## tin ditelluride (SnTe$_2$) [#11]
r2SCAN+rVV10 results
unscreened plasma energy of free electrons: 2.17 eV
least unscreened plasma energy over polarisations: 0.81 eV
lowest plasmon: 15.63 eV
plasmonic quality −ε1/ε2 at 633 nm: 0.25
sunlight absorbed by an opaque piece: 43 %
daylight through a 10 nm film: 29 %

## Y$_2$O(CN$_2$)$_2$ [#15]
r²SCAN results
electron effective mass: 1.60 electron masses

## K$_3$Ce$_3$HfS$_8$ [#166]
r2SCAN+rVV10 results
mean Bader basin volume (K): 21.5 Å³
mean Bader basin volume (Ce): 20.6 Å³
mean Bader basin volume (Hf): 12.6 Å³
mean Bader basin volume (S): 34.1 Å³

## VBeH [#63]
r²SCAN results
electrons outside the atoms per formula unit: 0.89

## melilite-type Eu$_2$MnSi$_2$O$_7$
r²SCAN results
volume: 14 Å³ per atom
observed: volume = 14.25 Å³/atom (293 K, diffraction)

## Zn$_2$NI [#62], temperature: 300 K
r²SCAN results
cubic forces at classical thermal displacements percent of harmonic: 17
four phonon percent of heat carrying phonons scattering: 33
tunnelling percent of conductivity: 16

## CaBiO$_3$ [#146], temperature: 300 K
r²SCAN results
cubic forces at classical thermal displacements percent of harmonic: 17
four phonon percent of heat carrying phonons scattering: 6
tunnelling percent of conductivity: 12

## Ag$_2$NiF$_5$ [#55]
HSE results
theoretical gap of one spin: 4.38 eV

## GaB$_3$As$_3$Sb [#156]
r²SCAN results
remark: doubtful: the gap is so narrow that the bands may be inverted
hole mass (harmonic mean over directions): 0.240 m_e

## Fm-3m NdTe(100) on P63mc BeO(10-10)
r2SCAN+rVV10 results
remark: this method failed a lab check: work of separation
work of separation: 0.885 J/m²

## BaNbO$_2$N [#99]
r²SCAN results
electron effective mass: 0.58 electron masses

## MgHfZr$_6$ [#123]
r²SCAN results
absorption of a small sphere in water (400 to 700 nm): 16 μm²/μm³
absorption of a small sphere in water (700 to 1350 nm): 4.0 μm²/μm³

## SmTbCF$_2$ [#156]
r²SCAN results
electron effective mass: 0.56 electron masses

## KMgMnBr$_6$ [#163]
r2SCAN+U+rVV10 results
site moments (Mn): 4.18 μB
site moments (Br): -0.06 μB

## tin oxalate (SnC$_2$O$_4$) [#15]
M11 results
theoretical band gap: 9.1 eV

## GeSbSe [#35]
r2SCAN+rVV10 results
formation energy: -0.1 eV per atom

## Pb2IrRhN2 [Pmmm]
HSE results
formation energy: 0.5 eV per atom

## omeiite (OsAs2) [Pnnm]
r2SCAN + SOC results
remark: The undoped crystal's own electrons and holes change the coefficient by 10 μV/K or more up to 10¹⁸ per cm³ at 600 K and up to 10¹⁹ at 900 K, and the second set's often at heavier doping and lower temperature too. Those values, of which some even have their sign reversed, hang on the gap, and on giving electrons and holes the same relaxation time. r2SCAN usually makes a gap too narrow. HSE06 gives these bands a gap of 1.20 eV
undoped Seebeck coefficient (600 K): -206 μV/K
undoped Seebeck coefficient (900 K): -200 μV/K

## tungstenite (tungsten(IV) sulfide) [#194], Mo$_{W}$–Vac$_{W}$ complex
HSE results
remark: Mo_W–v_W(-3) may not be converged
transition level above valence band (-2/-3): 1.40 eV
transition level below conduction band (-2/-3): 0.11 eV

## rock-salt lead monotelluride(1 1 1) surface [#225], outermost layer a half layer of Pb, subsurface Te, from the bulk band edges
r2SCAN+rVV10 results
surface ionization energy: 4.2 eV
observed: PbTe (Fm-3m): surface ionisation energy = 5 eV (photoemission threshold)

## AgBiO$_2$ [#11], temperature: 600 K
r2SCAN+rVV10 results
lattice thermal conductivity within one 100 nm grain (a): 2.0 W/(m K)
lattice thermal conductivity within one 100 nm grain (b): 2.4 W/(m K)
lattice thermal conductivity within one 100 nm grain (c): 1.4 W/(m K)

## Cu$_2$SiSe$_2$S [#36]
B3LYP results
theoretical band gap: 2.0 eV

## ordered PtS$_{1.75}$Te$_{0.25}$ [#160]
M11-L results
electron effective mass: 0.37 electron masses

## C$_9$H$_{15}$N$_3$O [#2]
r2SCAN+rVV10 results
electrons per atom (filled shells, C 2p): 2.8
band centre from the valence band top (filled shells, C 2p): -5.30 eV
electrons per atom (filled shells, H 1s): 0.7
band centre from the valence band top (filled shells, H 1s): -5.48 eV
electrons per atom (filled shells, O 2p): 4.7
band centre from the valence band top (filled shells, O 2p): -2.89 eV